First-principles data

DFT (r2SCAN) run on In₄Pt₃Ba [R-3m, #166] finished: electronic density of states N(E_F) with SO coupling = 0.45 per eV per atom
r2SCAN+rVV10 with HSE06 band edges run on Re₃TlSe₄Cl₂ [P-1, #2], selenium vacancy, Wyckoff 2i, x = 0.46, y = 0.86, z = 0.9, growth conditions giving the defect its lowest formation energy finished: formation energy with the Fermi level at midgap = 1.73 eV
DFT (r2SCAN) run on Np₂Li₃NaS₆ [C2/m, #12] finished: first-neighbor distance r(Np–S) = 2.54 Å, first-neighbor distance r(Li–S) = 2.59 Å, first-neighbor distance r(Na–S) = 2.81 Å
DFT (r2SCAN) run on ZnCuRh₂ [P4/mmm, #123] finished: intraband plasma frequency = 6.03 eV, Fermi velocity v_F (rms) = 4.90 ×10⁵ m/s, figure of merit ρ_0λ = 7.59 ×10⁻¹⁶ Ω m², plasma frequency along the direction where it is lowest = 5.89 eV, ħω_p (max) = 6.29 eV, ρ_0λ along the best axis = 7.16 ×10⁻¹⁶ Ω m²
DFT (r2SCAN) run on TiHfMg [P4/nmm, #129] finished: absolute value of eQV_zz/h at the hafnium nucleus = 121 MHz, position of the highest-frequency peak in the hafnium NQR spectrum = 25.9 MHz, V_zz at the Ti nucleus = -0.79 ×10²¹ V/m², η_Q(Ti) = 0.00, absolute value of eQV_zz/h at the titanium nucleus = 4.69 MHz, position of the highest-frequency peak in the titanium NQR spectrum = 1.00 MHz
DFT (r2SCAN) run on Al₃Zn [Pm-3m, #221] finished: R at λ = 450 nm = 88 %, R at λ = 550 nm = 86 %, R at λ = 633 nm = 81 %, R at λ = 650 nm = 79 %
DFT (r2SCAN) run on InLiSiO₄ [Pnma, #62] finished: G = 63.8 GPa, elastic modulus (E) = 161 GPa, Poisson's ratio ν = 0.26, mass per unit volume = 4.60 g/cm³, modulus of hydrostatic compression = 112 GPa, A_U = 0.09
DFT (r2SCAN) run on TaAlN₂(10-11) slab [P6₃/mmc, #194] finished: γ_surf = 2.69 J/m^2
r2SCAN+rVV10 run on Mg(H₂PO₄)₂·2H₂O [P2₁/c, #14] finished: average vibrational frequency of the magnesium atoms = 311 1/cm, average vibrational frequency of the hydrogen atoms = 1650 1/cm, average vibrational frequency of the phosphorus atoms = 638 1/cm, average vibrational frequency of the oxygen atoms = 494 1/cm
r2SCAN+rVV10 run on Bi₄Ag₂Sr₃ [C2/m, #12] finished: Sr-4d N(E_F) per eV per Sr atom = 0.061, Ag-4d N(E_F) per eV per Ag atom = 0.013, Bi-6s N(E_F) per eV per Bi atom = 0.007, Bi-6p N(E_F) per eV per Bi atom = 0.13
r2SCAN+rVV10 run on amorphous gallium-germanium-antimony-sulfur (13 at.% Ga, 7 at.% Ge, 50 at.% Sb and 30 at.% S) (remark: a learned potential made the glass; the alloy has partly unmixed; its conductivities tend to be high) finished: glass-limit thermal conductivity at 300 K from Cahill's formula = 0.38 W/m-K, κ_min (Cahill-Pohl, high-T limit) = 0.39 W/m-K, speed of sound (longitudinal) = 3.00 km/s, S-wave velocity = 1.70 km/s
hybrid DFT (HSE06) run on Ag8SnSe6 [Pmn21] (remark: it relaxed far from the starting structure) finished: lattice constant a = 8.035 Å, cell length b = 7.913 Å, c-axis lattice parameter = 11.144 Å; vs measured: a = 7.917, b = 7.822, c = 11.045 Å (on the paper's own axes)
DFT (r2SCAN) run on In₇Ag₅Ca [Imm2, #44] finished: real part of the dielectric function at 633 nm = -21, Im(ε) at 633 nm = 23
DFT (r2SCAN) run on HfYGe [P4/nmm, #129] finished: elastic stiffness c33 = 177.7 GPa, elastic stiffness c44 = 55.16 GPa, Poisson's ratio (Voigt–Reuss–Hill average) = 0.259, longitudinal wave speed c_L in a polycrystal = 4.437 km/s, transverse wave speed c_T in a polycrystalline solid = 2.529 km/s, Debye temperature derived from elastic moduli = 295.1 K
DFT (r2SCAN) run on CoPa₂B₁₀ [Pbam, #55] finished: ΔH_f = -0.58 eV atom⁻¹
r2SCAN + spin-orbit coupling run on Ag₅LaBa₂S₆ [C2/m, #12], electron transport finished: Seebeck coefficient α for a doping density of 1e+18/cm³ at 600 K = -561 μV K⁻¹, Seebeck coefficient α for a doping density of 1e+19/cm³ at 600 K = -363 μV K⁻¹, Seebeck coefficient α for a doping density of 1e+20/cm³ at 600 K = -175 μV K⁻¹, Seebeck coefficient α for a doping density of 1e+21/cm³ at 600 K = -37 μV K⁻¹
r2SCAN+rVV10 run on film of Pt₂Si(101) (I4/mmm) on Ta₃N₅(023) (Cmcm) finished: minimum distance across the interface d_min = 1.80 Å, interface dipole = 0.44 eV
r2SCAN + spin-orbit coupling run on CaCd4O5 [I4/m] finished: valence-band spin splitting = 0.00 meV, valence-band spin-splitting constant = 0.00 eV Å, SOC-induced conduction-band spin splitting = 0.00 meV, conduction-band spin-splitting constant α = 0.00 eV Å
DFT (r2SCAN) run on Ni₇Hf [Fm-3m, #225] finished: interband imaginary permittivity ε″ at 0.5 eV = 77, interband imaginary permittivity ε″ at 0.75 eV = 58, interband imaginary permittivity ε″ at 1 eV = 61, interband imaginary permittivity ε″ at 1.25 eV = 48, interband imaginary permittivity ε″ at 1.5 eV = 31, interband imaginary permittivity ε″ at 2 eV = 20
DFT (PBEsol) run on In₃Cs₃Sb₂ [R-3m, #166] finished: ΔH_f = -0.15 eV atom⁻¹
hybrid DFT (HSE06) run on Fe₉Ge(0 1 0) slab [C2/m, #12], 4.0 Å thick layer (remark: doubtful: it includes the strain energy of another functional's geometry) finished: γ_surf = 1.91 J/m^2
DFT (r2SCAN) run on Ni₃LaGe₂ [P6₃/mmc, #194] finished: N(E_F) = 0.58 per eV per atom
DFT (r2SCAN) run on AlCu₃ [P4/mmm, #123] finished: dip position in the reflection spectrum = 560 nm, reflectance at the local minimum of the reflection spectrum = 31 %
r2SCAN + spin-orbit coupling run on C₁₅H₉Br₃N₂O₂ [P1, #1] finished: SOC-corrected r2SCAN band gap = 3.21 eV
HSE06 + spin-orbit coupling run on TiAl₄O₈ [C2/m, #12], electron transport finished: Seebeck coefficient α for a doping density of 1e+18/cm³ at 300 K = -696 μV K⁻¹, Seebeck coefficient α for a doping density of 1e+19/cm³ at 300 K = -497 μV K⁻¹, Seebeck coefficient α for a doping density of 1e+20/cm³ at 300 K = -298 μV K⁻¹, Seebeck coefficient α for a doping density of 1e+21/cm³ at 300 K = -94 μV K⁻¹
r2SCAN+rVV10 run on film of DyNiSb(100) (F-43m) on Ba₂BiSbO₆(01-12) (R-3), lattice match 3 finished: minimum distance across the interface d_min = 2.11 Å
r2SCAN+U run on CrGdTeO₆ [P-31c, #163], at 600 kelvin finished: third-order force as a percentage of the second-order force for classical thermal displacements = 19, percentage contribution of four-phonon processes to the scattering of heat-carrying phonons = 8, off-diagonal contribution to lattice thermal conductivity in percent = 8
r2SCAN+rVV10 run on C9H8BrN3O [P-1] finished: 2p orbital population per N atom (occupied states) = 3.1, occupied N 2p band center relative to the valence band maximum = -4.70 eV, 4p orbital population per Br atom (occupied states) = 5.0, occupied Br 4p band center relative to the valence band maximum = -1.80 eV
HSE06 + spin-orbit coupling run on In₂Ag₂SeS₃ [C2, #5], electron transport finished: Seebeck coefficient α for a doping density of 1e+18/cm³ at 600 K = -344 μV K⁻¹, Seebeck coefficient α for a doping density of 1e+19/cm³ at 600 K = -163 μV K⁻¹, Seebeck coefficient α for a doping density of 1e+20/cm³ at 600 K = -52 μV K⁻¹
r2SCAN+rVV10 run on amorphous Hf40Ta35La25 oxide (remark: a learned potential made the glass) finished: dens. = 8.17 g/cm³
DFT (r2SCAN) run on InLiAs [P-3m1, #164] finished: first-neighbor distance r(Li–As) = 2.63 Å, first-neighbor distance r(In–As) = 2.73 Å
DFT (r2SCAN) run on GaZn₄Sr₂Si₃ [P-4m2, #115] finished: G = 36.0 GPa, elastic modulus (E) = 92.2 GPa, Poisson's ratio ν = 0.28, mass per unit volume = 5.10 g/cm³, modulus of hydrostatic compression = 69.7 GPa